{"formula": "CeIn₃", "sg": "#221", "xc": "DFT-LDA", "Ce spin magnetic moment ms [Bohr magnetons]": 0.54, "experiment": "ordered moment = 0.48 μB (for Ce, neutron diffraction)"}